First-principles data

Task: estimate the r2SCAN meta-GGA result for Ga<sub>5</sub>Sr [#191].
Answer: electronic density of states near the Fermi level (within about 0.2 eV) 0.384 states/eV per atom, direction-averaged Drude plasma frequency 6.883 eV, bare in-plane plasma frequency ω<sub>p</sub>,ab 7.906 eV, free-carrier plasma energy in the c direction 4.136 eV, directionally averaged resistivity–mean free path product 10.93 10⁻¹⁶ Ω m² and in-plane ρλ product 8.764 10⁻¹⁶ Ω m²

Task: estimate the r2SCAN meta-GGA result for Ga<sub>3</sub>Pd<sub>8</sub>La<sub>3</sub> [#12].
Answer: ρλ product along the least favorable axis 31.5 ×10⁻¹⁶ Ω m²

Q: What does revPBE give for B2 RhSc?
A: The E<sub>f</sub> is -1.0 eV atom⁻¹.
As measured, it has a formation enthalpy of -189 kJ/mol, or -0.979 eV/atom.

Q: What does r2SCAN meta-GGA give for GaCoY<sub>2</sub> [#38]?
A: The ε′(633 nm) is -5.0 and the ε<sub>2</sub> at 633 nm is 19.

Q: What does r2SCAN meta-GGA give for AuBaGe<sub>2</sub> [#63]?
A: The interband contribution to ε<sub>2</sub> at 3 eV is 11 and the interband contribution to ε<sub>2</sub> at 5 eV is 6.1.

Task: estimate the r2SCAN meta-GGA result for neutral Va<sub>O</sub> in Nb<sub>2</sub>Sr<sub>4</sub>O<sub>9</sub> [#176] (6h position, fractional coordinates 0.45, 0.04, 0.25, under oxygen-rich conditions).
Answer: unrelaxed defect formation energy 6.23 eV and change in total magnetization 0.0 μ_B

Q: What does r2SCAN meta-GGA give for Gd<sub>3</sub>Sb<sub>5</sub>O<sub>12</sub> [#217]?
A: The incompressibility is 68 GPa.

Q: What does r2SCAN meta-GGA give for KHCl<sub>2</sub> [#140] (lattice parameters set to KHBr<sub>2</sub> values) (remark: without LO-TO splitting)?
A: The maximum zone-center phonon frequency (no LO-TO splitting) is 849 cm^-1.

Task: estimate the r2SCAN meta-GGA result for Sr3IrZn [Pmmn].
Answer: unscreened free-carrier plasma energy ħω_p 3.22 eV, smallest principal value of unscreened ħω_p 2.57 eV, lowest plasmon energy 7.29 eV, solar absorptance α<sub>s</sub> (opaque) 49 %, light transmittance τ<sub>v</sub> of a 10 nm layer 40 % and hyperbolic window width 0.00 eV

Q: What does r2SCAN meta-GGA give for Y2Ni3Ge2 [C2/m]?
A: The orbital-resolved DOS at E<sub>F</sub> for Y 4d (eV⁻¹ per Y atom) is 0.56, the orbital-resolved DOS at E<sub>F</sub> for Ni 3d (eV⁻¹ per Ni atom) is 0.50, the orbital-resolved DOS at E<sub>F</sub> for Ge 4s (eV⁻¹ per Ge atom) is 0.018 and the orbital-resolved DOS at E<sub>F</sub> for Ge 4p (eV⁻¹ per Ge atom) is 0.36.

Task: estimate the DFT (PBEsol) result for ZnAu<sub>2</sub>Sb [#160].
Answer: ρ<sub>calc</sub> 11.96 g/cm³, average nearest-neighbour interatomic distance 2.662 angstrom, unit-cell parameter a 3.767 angstrom, c-axis length 19.69 angstrom and mean distance between the zinc site and the 6 closest atoms 2.605 angstrom

Q: What does r2SCAN+rVV10 give for NpRbH<sub>2</sub>Cl<sub>8</sub> [#2]?
A: The E<sub>f</sub> is -1.5 eV atom⁻¹.

Task: estimate the r2SCAN meta-GGA result for In<sub>2</sub>S<sub>3</sub> (indium sulphide) [#70] (temperature: 300, carriers: electrons, doping: 19).
Answer: n-type power factor anisotropy at 300 K (AMSET, best-axis peak over worst-axis value at the same doping) 20.0, maximum n-type thermoelectric figure of merit at 300 K for an assumed κ<sub>L</sub> 0.13, deformation potential Ξ of the conduction band 0.7 eV, clamped-ion permittivity ε<sub>∞</sub> used for AMSET transport calculations 7.2, ε<sub>s</sub> (AMSET input) 24.6 and effective POP energy 30 meV

Task: estimate the r2SCAN meta-GGA result for NpCeK<sub>2</sub>N<sub>4</sub> [#10].
Answer: theoretical minimum direct band gap 1.14 eV and theoretical electronic band gap E<sub>g</sub> with SOC included 0.81 eV

Task: estimate the r2SCAN meta-GGA result for SnRbPO<sub>4</sub> [#11].
Answer: electron density-of-states effective mass 3.6 m0, CB effective density of states at 300 K 1.7e+20 cm⁻³, CB1–CB2 separation 0.09 eV, m<sub>h</sub> 3.6 m0, density of states effective mass of holes 6.8 m0 and valence-band effective DOS at 300 K 4.5e+20 cm⁻³

Task: estimate the HSE06 hybrid DFT result for C11H20PPd [P-1].
Answer: theoretical minimum direct band gap 3.34 eV and theoretical electronic band gap E<sub>g</sub> with SOC included 3.25 eV

Task: estimate the r2SCAN meta-GGA result for CaPt6Al12 [R-3m].
Answer: elastic stiffness constant C<sub>11</sub> 214 GPa, elastic stiffness constant C<sub>12</sub> 84.6 GPa, elastic stiffness constant C<sub>13</sub> 75.8 GPa, elastic stiffness constant C<sub>33</sub> 231 GPa, elastic stiffness constant C<sub>44</sub> 74.1 GPa and elastic stiffness constant C<sub>14</sub> -15.3 GPa

Q: What does r2SCAN meta-GGA give for Sr<sub>3</sub>TeO<sub>4</sub>Br<sub>2</sub> [#38]?
A: The E_above_hull is 0.0 meV atom⁻¹, the cohesive energy per atom is 4.62 eV atom⁻¹, the ρ<sub>calc</sub> is 4.75 g/cm³ and the spin-orbit-corrected formation energy per atom is -2.445 eV atom⁻¹.

Task: estimate the r2SCAN+U result for FeMoO4F [C2/c].
Answer: elastic stiffness constant C<sub>44</sub> 25.7 GPa, elastic stiffness constant C<sub>55</sub> 56.8 GPa, elastic stiffness constant C<sub>66</sub> 34.0 GPa, elastic stiffness constant C<sub>15</sub> 29.2 GPa, elastic stiffness constant C<sub>25</sub> -2.8 GPa and elastic stiffness constant C<sub>35</sub> -15.8 GPa

Q: What does r2SCAN meta-GGA give for Ga<sub>3</sub>AgY<sub>4</sub> [#44]?
A: The net magnetization is 0.1 μB/atom.

Q: What does r2SCAN+rVV10 give for CdIn<sub>2</sub>S<sub>4</sub> (cadmium indium sulfide) [#82]?
A: The ρ<sub>calc</sub> is 4.38 g/cm³, the ΔE vs. competing phases is 59 meV atom⁻¹ and the cohesive energy per atom is 3.46 eV atom⁻¹.
Measurements on CdIn2S4 (spinel, Fd-3m) find a density of 4.93 g/cm³.

Task: estimate the r2SCAN+rVV10 result for Pd<sub>2</sub>BaTe<sub>4</sub> [#11].
Answer: E<sub>f</sub> -0.8 eV atom⁻¹

Task: estimate the r2SCAN+rVV10 result for ordered ZrSe<sub>1.5</sub>S<sub>0.5</sub> [#31] (at a temperature of 600 K).
Answer: ω at 50% κ<sub>ph</sub> accumulation (100 nm grains) 52 cm^-1 and ω at 90% κ<sub>ph</sub> accumulation (100 nm grains) 122 cm^-1

Q: What does r2SCAN meta-GGA give for Cr<sub>2</sub>GeSe<sub>4</sub> [#62]?
A: The net magnetization is 0.9 μB/atom.

Q: What does r2SCAN meta-GGA give for Chevrel-phase Mo<sub>6</sub>YS<sub>8</sub>?
A: The elastic stiffness constant C<sub>15</sub> is 4.3 GPa.

Q: What does r2SCAN meta-GGA give for BiNiY [#186]?
A: The ε′(633 nm) is 12 and the ε<sub>2</sub> at 633 nm is 27.

Q: What does r2SCAN+U give for Co<sub>2</sub>Fe<sub>3</sub>NbP<sub>6</sub>O<sub>24</sub> [#146]?
A: The elastic shear modulus is 56.0 GPa, the Young's modulus is 148 GPa, the Poisson ratio is 0.32, the ρ<sub>calc</sub> is 3.57 g/cm³, the modulus of hydrostatic compression is 138 GPa and the universal anisotropy index A^U is 0.18.

Task: estimate the r2SCAN+rVV10 result for Hf<sub>3</sub>Te<sub>2</sub>(001)/Sr<sub>3</sub>SiO(010).
Answer: shortest nearest-neighbour distance across the interface 3.28 angstrom and dipole potential step across the interface 1.56 eV

Task: estimate the HSE06 + SOC result for n-type carriers in InY<sub>3</sub>O<sub>6</sub> [#36].
Answer: maximum power factor per unit relaxation time (PF/τ) at 300 K 2.8 ×10¹⁰ W/(m K² s), maximum power factor per unit relaxation time (PF/τ) at 600 K 7.7 ×10¹⁰ W/(m K² s) and maximum power factor per unit relaxation time (PF/τ) at 900 K 13 ×10¹⁰ W/(m K² s)

Q: What does DFT (PBEsol) give for neutral Va<sub>Zn</sub> in ZnMnLa<sub>2</sub>N [#123] (30-atom simulation cell, with respect to the elemental phases)?
A: The defect formation enthalpy ΔH<sub>f</sub> is 0.8 eV.

Task: estimate the r2SCAN meta-GGA result for Si(110)/CoSi<sub>2</sub>(110) heterointerface with N atoms occupying Si sites (sheet concentration of 0.8×10¹⁴ atoms/cm²) (remark: another sort of site lies lower; an idealized interface; this method failed its lab check).
Answer: ΔSBH for electrons (doped − undoped) 0.03 eV

Q: What does r2SCAN+rVV10 give for KSnC<sub>2</sub>O<sub>4</sub>F [#14]?
A: The b-axis electron effective mass is 2.4 m0, the conduction-band effective mass at 18° from the c axis is 3.2 m0 and the electron effective mass at 18° from the normal to the bc plane is 6.6 m0.